When BaAlGa (P-6m2) is calculated with PBEsol, the ρ(300 K) is 114.7 uOhm cm.
We ran r2SCAN on Hg3Ba (P63/mmc, No. 194) and found that its ρ(300 K) is 69.4 uOhm cm.
We ran r2SCAN on SnInPd3S2 (R-3m, No. 166) and found that its ρ(300 K) is 51.3 uOhm cm.
When Sn2Ir (Fm-3m, No. 225) is calculated with r2SCAN, the ρ(300 K) is 15.0 uOhm cm.
As measured, unstrained TiC (Fm-3m) has a resistivity of 60 μΩ cm (298 K). We ran PBEsol on rock-salt TiC (Fm-3m) (+1.6% biaxial strain in the (001) plane) and found that its ρ(300 K) is 14.0 uOhm cm.
In the lab, Na (Im-3m) shows a resistivity of 4.69 μΩ cm (298 K). When Na (Im-3m, No. 229) is calculated with PBEsol, the ρ(300 K) is 3.6 uOhm cm.
In the lab, unstrained Ag (Fm-3m) shows a resistivity of 1.62 μΩ cm (300 K, conductivity). When Ag (Fm-3m, No. 225) (+1.5% biaxial strain parallel to (001), zero out-of-plane strain) is calculated with PBEsol, the ρ(300 K) is 1.8 uOhm cm.
When NaCl-type YSb is calculated with r2SCAN, the ρ(300 K) is 24.2 uOhm cm.
We ran PBEsol on Al3Pt2 (P-3m1, No. 164) (uniaxial [0001] strain of -0.5%) and found that its ρ(300 K) is 6.1 uOhm cm.
Measurements on ScAs (Fm-3m) find a resistivity of 219 μΩ cm (powder, 300 K, four-lead). When rock-salt ScAs is calculated with r2SCAN, the ρ(300 K) is 17.4 uOhm cm.
When TiHfC (R3m, No. 160) is calculated with r2SCAN, the ρ(300 K) is 33.4 uOhm cm.
Experiment gives ZnCu (Pm-3m) a resistivity of 6 μΩ cm (298 K). When B2 ZnCu is calculated with PBEsol, the ρ(300 K) is 4.4 uOhm cm.
When TiNbCN (P3m1, No. 156) is calculated with r2SCAN, the ρ(300 K) is 42.1 uOhm cm.
When unstrained Ti (hexagonal, P63/mmc) is measured, the resistivity is 41.7 μΩ cm. When alpha-Ti (P63/mmc, No. 194) (-2.4% equibiaxial strain in (0001)) is calculated with r2SCAN, the ρ(300 K) is 42.9 uOhm cm.
When NiZr3 (Cmcm, No. 63) is calculated with PBEsol, the ρ(300 K) is 84.9 uOhm cm.
When Co2MgB2 (I4/mmm, No. 139) is calculated with r2SCAN, the ρ(300 K) is 10.9 uOhm cm.
When unstrained Ta2C (P-3m1) is measured, the resistivity is 49 μΩ cm (293 K). We ran r2SCAN on alpha-Ta2C (P-3m1) (+3% uniaxial strain along [0001], other dimensions held) and found that its ρ(300 K) is 16.9 uOhm cm.
When AlScSi (Cmcm, No. 63) is calculated with r2SCAN, the ρ(300 K) is 16.5 uOhm cm.
We ran r2SCAN on AlCoRhHf (P4mm, No. 99) (in the unit cell of TiRhCoAl) and found that its ρ(300 K) is 25.4 uOhm cm.
As measured, unstrained ZrC (Fm-3m) has a resistivity of 68 μΩ cm. When rock-salt ZrC (Fm-3m) (+2.25% shear strain between [110] and [001]) is calculated with PBEsol, the ρ(300 K) is 16.2 uOhm cm.
We ran PBEsol on Ru2GeSi (Fm-3m, No. 225) and found that its ρ(300 K) is 4.5 uOhm cm.
When WHfN2 (P-6m2, No. 187) is calculated with PBEsol (remark: doubtful), the ρ(300 K) is 34.5 uOhm cm.
In experiments on Al2Au (Fm-3m), the resistivity is 8 μΩ cm. When fluorite-type Al2Au is calculated with r2SCAN, the ρ(300 K) is 6.0 uOhm cm.
We ran r2SCAN on C11b PdTi2 and found that its ρ(300 K) is 15.4 uOhm cm.